Values from experiment

formula & method & volume of the conventional unit cell \\
\hline
SrCrP2O7 (P21/c, 44 atoms per cell, 293 K, diffraction) & experiment & 566.1 Å³, or 12.87 Å³ per atom \\
C11H8FNO (P-1, 44 atoms per cell, 293 K, diffraction) & experiment & 449.6 Å³, or 10.22 Å³ per atom \\
SiH4CBr (Pbca, 56 atoms per cell, 195 K, diffraction) & experiment & 807.2 Å³, or 14.42 Å³ per atom \\
BiOI (PbFCl type, P4/nmm, Z = 2) & experiment & 145.5 Å³, or 24.25 Å³ per atom \\